{"compound": "CuCoOS", "space_group": "P2₁/m", "method": "r2SCAN", "largest local spin moment inside an integration sphere [μ_B]": 2.28}
{"compound": "Fe3Co", "space_group": "Cmcm", "method": "r2SCAN + spin-orbit coupling", "Co orbital magnetic moment (spin quantization axis along b) [μ_B]": 0.065, "orbital contribution to the Co magnetic moment with spins oriented along the c axis [μ_B]": 0.065}
{"compound": "Dy₇Ir₂Te₂", "space_group": "Imm2", "method": "r2SCAN", "distance between the nearest dysprosium and iridium atoms [Å]": 2.84, "distance between the nearest dysprosium and tellurium atoms [Å]": 3.12}
{"compound": "P63/mmc MoTe2(0001) on P63/mmc BN(0001)", "method": "r2SCAN+rVV10", "work of separation per unit area [J m-2]": 0.35, "shortest interatomic distance across the interface [Å]": 3.63, "interfacial dipole energy [eV]": 0.26}
{"compound": "B₃P₂Sb", "space_group": "P3m1", "system": "Te incorporated on the P sublattice (site 4 of 4), 1 in 16", "method": "vdW-DF2", "remark": "doubtful: it includes the strain energy of another functional's geometry", "ΔE_sub [eV]": 3.4}
{"compound": "Zr3Nb3N4O6", "space_group": "Amm2", "method": "HSE06", "remark": "doubtful: the average over energy may be far from the value at the Fermi level itself, and can even change the other way", "DOS within ~0.4 eV of EF [states/eV per atom]": 0.149}
{"compound": "AgHfO(PO₄)", "space_group": "C2/c", "system": "(111̄) surface plane, outermost layer O, subsurface Hf, from the bulk band edges", "method": "HSE06", "surface IP [eV]": 7.6}
{"compound": "Rh₂MnAl", "space_group": "P4/mmm", "method": "r2SCAN", "ωp [eV]": 4.29, "vF,rms [×10⁵ m/s]": 4.76, "ρ·λ [×10⁻¹⁶ Ω m²]": 13.8, "min. plasma freq. [eV]": 4.09, "max. plasma freq. [eV]": 4.66, "ρ0λ along the best axis [×10⁻¹⁶ Ω m²]": 12.1}
{"compound": "Ga₂Al₅Sb₇", "space_group": "R3m", "system": "+1% biaxial strain in the (0001) plane", "method": "r2SCAN", "cell volume per atom [Å³/atom]": 30}
{"compound": "Cr₂RhIr₅", "space_group": "Amm2", "system": "193Ir Mössbauer spectrum", "method": "r2SCAN", "site-averaged isomer shift δIS (rel. to Ir metal) [mm/s]": 0.73}
{"compound": "CrAlF₆", "space_group": "R3̄", "system": "Hg incorporated on the Al sublattice, 1 in 4", "method": "DD-r2SCANH", "theoretical widest gap in the density of states around EF [eV]": 6.348, "theoretical HOMO-LUMO energy gap ΔEHL [eV]": 0.000, "total magnetic moment per cell [μ_B]": 11, "largest atomic spin magnetic moment [μ_B]": 2.613}
{"compound": "FeCo₂Ga", "space_group": "Fm3̄m", "system": "+0.8% biaxial strain in the (001) plane", "method": "PBEsol", "DOS within ~0.2 eV of EF [states/eV per atom]": 0.290, "average electron speed at the Fermi level [10⁵ m/s]": 5.875, "electron spin polarization in an energy window around EF [%]": 51.25, "largest atomic spin magnetic moment [μ_B]": 2.769, "E_strained − E_unstrained [meV atom⁻¹]": 1.042, "half-trace of the in-plane stress tensor (compression negative) [GPa]": 1.885}
{"compound": "C20H10O4", "space_group": "P-1", "method": "r2SCAN + spin-orbit coupling", "valence-band spin-splitting energy [meV]": 0.00, "linear-in-k valence-band spin-splitting parameter [eV Å]": 0.00, "energy separation of the spin-split conduction bands [meV]": 0.00, "spin-splitting coefficient α for conduction electrons [eV Å]": 0.00}
{"compound": "MgI2 on ZrSe2", "method": "r2SCAN+rVV10 with HSE06 band edges", "conduction band step from ZrSe₂ to MgI₂ [eV]": 2.40}
{"compound": "ordered Ta₀.₅Nb₀.₅C", "space_group": "P6̄m2", "system": "at 5 GPa", "method": "HSE06", "DOS within ~0.2 eV of EF [states/eV per atom]": 0.276, "average electron speed at the Fermi level [10⁵ m/s]": 6.931}
{"compound": "Sr₂ZnUS₅", "space_group": "Cmc2₁", "method": "HSE06", "theoretical energy band gap [eV]": 2.0}
{"compound": "ZnWO4", "space_group": "P2/c", "system": "+1.2% uniaxial strain along [001]", "method": "GW (G₀W₀@HSE06)", "theoretical energy band gap [eV]": 4.9}
{"compound": "Ba2NbSnO6", "space_group": "P4/mmm", "method": "r2SCAN", "density ρ [g/cm³]": 6.856, "mean nearest-neighbour (NN) spacing [Å]": 2.228, "cell length a [Å]": 5.851, "lattice parameter c [Å]": 4.120, "⟨dNN⟩ (Sn site, 6-fold coordination) [Å]": 2.076}
{"compound": "Cd4SeS3", "space_group": "Pmn21", "system": "Se vacancy", "method": "DD-RSH-CAM", "remark": "further charges may be stable", "(0/+2) charge transition level above the VBM [eV]": 1.70, "(0/+2) charge transition level below the CBM [eV]": 0.92}
{"compound": "amorphous Al53Ge36Sr11 oxide", "method": "r2SCAN", "remark": "a learned potential made the glass", "εs": 9.251}
{"compound": "potassium tantalate–Sr₀.₅Pb₀.₅Zr₀.₂₅Ti₀.₇₅O₃ heterointerface on KTaO₃(001)", "method": "a dielectric-dependent hybrid + spin-orbit coupling", "valence band step from Sr₀.₅Pb₀.₅Zr₀.₂₅Ti₀.₇₅O₃ to KTaO₃ [eV]": -1.090, "theoretical band gap Eg of KTaO₃ [eV]": 3.775, "theoretical band gap Eg of Sr₀.₅Pb₀.₅Zr₀.₂₅Ti₀.₇₅O₃ [eV]": 2.647}
{"compound": "SrZn₂Sb₂", "space_group": "Amm2", "method": "HSE06", "theoretical Eg^SOC [eV]": 0.00, "expt.": "SrZn2Sb2 (P-3m1): band gap = 0.27 eV (polycrystal, thermal gap from the Seebeck maximum)"}
{"compound": "Lu2CuGe4O12", "space_group": "P-1", "method": "r2SCAN+U", "magnitude of the Cu quadrupole coupling constant [MHz]": 81.5, "frequency of the uppermost Cu NQR line [MHz]": 40.8}
{"compound": "Ca₃Ni₆Pd₂Pt", "space_group": "R3̄m", "method": "r2SCAN", "local magnetic moment on Ni [μ_B]": 0.53, "local magnetic moment on Pd [μ_B]": 0.12, "local magnetic moment on Pt [μ_B]": 0.08}